{"compound": "AlB2-type magnesium diboride", "system": "-2.4% equibiaxial strain in (112̄0), other strain components zero", "method": "r²SCAN", "lowest optical phonon at the zone centre (negative if imaginary) [cm⁻¹]": 366.3, "electron-phonon coupling constant λ": 0.619, "electrons' mean free path at 300 K [nm]": 21.81, "measured": "unstrained MgB2 (P6/mmm): electron–phonon coupling constant 0.89 (polycrystal, 87.7% dense, by McMillan's formula, McMillan formula with Tc = 39 K)"}
{"compound": "Ga₂Al₃As₄Bi", "space_group": "R3m", "method": "SevenNet-0 (machine-learned potential)", "lowest optical phonon at the zone centre (negative if imaginary) [cm⁻¹]": 32.99}
{"compound": "B₂AsSb", "space_group": "P4̄m2", "system": "(001) biaxial strain, ε = -0.75%", "method": "GGA-PBEsol", "lowest optical phonon at the zone centre (negative if imaginary) [cm⁻¹]": 153.0, "mean lattice thermal conductivity at 300 K [W/(m K)]": 301.9, "lattice thermal conductivity across the c axis at 300 K [W/(m K)]": 349.1, "lattice thermal conductivity along the c axis at 300 K [W/(m K)]": 207.6, "mean lattice thermal conductivity at 300 K with a single isotope of each element [W/(m K)]": 391.4}
{"compound": "fluorite cadmium fluoride", "space_group": "Fm3̄m", "method": "PBEsol+D3", "lowest optical phonon at the zone centre (negative if imaginary) [cm⁻¹]": 222.9}
{"compound": "cubic zinc sulfide", "system": "(001) biaxial strain, ε = +2.4%", "method": "SevenNet-0 (machine-learned potential)", "lowest optical phonon at the zone centre (negative if imaginary) [cm⁻¹]": 224.6}
{"compound": "TaTiHf₂N₄", "space_group": "I4̄m2", "method": "GGA-PBEsol", "lowest optical phonon at the zone centre (negative if imaginary) [cm⁻¹]": 122.9}
{"compound": "AlIr₂Nb", "space_group": "P4/mmm", "method": "LDA", "lowest optical phonon at the zone centre (negative if imaginary) [cm⁻¹]": 106.8}
{"compound": "RuMo₂W", "space_group": "Fm3̄m", "method": "GGA-PBE", "lowest optical phonon at the zone centre (negative if imaginary) [cm⁻¹]": -35.24}
{"compound": "hexagonal close-packed magnesium", "method": "PBE+rVV10L", "lowest optical phonon at the zone centre (negative if imaginary) [cm⁻¹]": 127.7}
{"compound": "cubic calcium fluoride", "system": "under an applied pressure of 2 GPa", "method": "GGA-PBEsol", "lowest optical phonon at the zone centre (negative if imaginary) [cm⁻¹]": 268.1, "mean lattice thermal conductivity at 300 K [W/(m K)]": 11.69, "mean lattice thermal conductivity at 300 K with a single isotope of each element [W/(m K)]": 11.76, "measured": "CaF2 (Fm-3m) at ambient pressure: thermal conductivity 9.7 W/(m K) (295 K, two-strip method)"}
{"compound": "fluorite-type Ga₂Pt", "system": "strained +2.25% in shear between [110] and [001]", "method": "r²SCAN", "lowest optical phonon at the zone centre (negative if imaginary) [cm⁻¹]": 163.9}
{"compound": "SnTiC₂", "space_group": "P4̄m2", "method": "GGA-PBEsol", "lowest optical phonon at the zone centre (negative if imaginary) [cm⁻¹]": 162.6, "mean lattice thermal conductivity at 300 K [W/(m K)]": 63.79, "lattice thermal conductivity across the c axis at 300 K [W/(m K)]": 76.66, "mean lattice thermal conductivity at 300 K with a single isotope of each element [W/(m K)]": 76.99}
{"compound": "β-tin", "space_group": "I4₁/amd", "method": "MACE-MPA-0 (machine-learned potential)", "lowest optical phonon at the zone centre (negative if imaginary) [cm⁻¹]": 47.75}
{"compound": "B2 ZnY", "space_group": "Pm3̄m", "system": "+3% [001] uniaxial strain", "method": "r²SCAN", "lowest optical phonon at the zone centre (negative if imaginary) [cm⁻¹]": 144.3, "resistivity from phonons at 300 K (in the basal plane) [μΩ cm]": 48.33, "resistivity from phonons at 300 K (along c) [μΩ cm]": 34.79, "electron-phonon coupling constant λ": 0.590, "electrons' mean free path at 300 K [nm]": 3.017, "measured": "unstrained ZnY (β' (ordered beta-brass type), Pm-3m): resistivity 30 μΩ cm (single crystal, 298 K, approximate value)"}
{"compound": "alumina", "space_group": "R3m", "method": "PET-OMAD-S (machine-learned potential)", "lowest optical phonon at the zone centre (negative if imaginary) [cm⁻¹]": 223.0}
{"compound": "Al₃CoPt₄", "space_group": "P3m1", "method": "PET-OMat-S (machine-learned potential)", "lowest optical phonon at the zone centre (negative if imaginary) [cm⁻¹]": 37.24}
{"compound": "Mg3Sb2", "space_group": "P-3m1", "method": "LDA", "lowest optical phonon at the zone centre (negative if imaginary) [cm⁻¹]": 75.02}
{"compound": "SnCuNi", "space_group": "I4mm", "method": "GGA-PBEsol", "lowest optical phonon at the zone centre (negative if imaginary) [cm⁻¹]": 140.3}
{"compound": "fluorite-type lanthanum dihydride", "system": "(001) biaxial strain, ε = +1%", "method": "GGA-PBEsol", "lowest optical phonon at the zone centre (negative if imaginary) [cm⁻¹]": 827.3, "resistivity from phonons at 300 K (in the basal plane) [μΩ cm]": 16.97, "resistivity from phonons at 300 K (along c) [μΩ cm]": 15.88, "electron-phonon coupling constant λ": 0.198, "electrons' mean free path at 300 K [nm]": 10.39, "measured": "unstrained LaH2 (Fm-3m): resistivity 30 μΩ cm (295 K)"}
{"compound": "A15 IrMo₃", "method": "r²SCAN", "lowest optical phonon at the zone centre (negative if imaginary) [cm⁻¹]": 86.19}
{"compound": "TiZr2NbN4", "space_group": "P-6m2", "method": "r²SCAN", "lowest optical phonon at the zone centre (negative if imaginary) [cm⁻¹]": 111.1}
{"compound": "VZrC2", "space_group": "P-6m2", "method": "PET-OMat-S (machine-learned potential)", "lowest optical phonon at the zone centre (negative if imaginary) [cm⁻¹]": 226.4}
{"compound": "VTiC₂", "space_group": "P4̄m2", "method": "GGA-PBEsol", "lowest optical phonon at the zone centre (negative if imaginary) [cm⁻¹]": 208.3}
{"compound": "CuAlIrRu", "space_group": "P3m1", "method": "GGA-PBEsol", "lowest optical phonon at the zone centre (negative if imaginary) [cm⁻¹]": 94.70, "resistivity from phonons at 300 K (in the basal plane) [μΩ cm]": 25.66, "resistivity from phonons at 300 K (along c) [μΩ cm]": 19.40, "electron-phonon coupling constant λ": 0.392, "electrons' mean free path at 300 K [nm]": 4.936}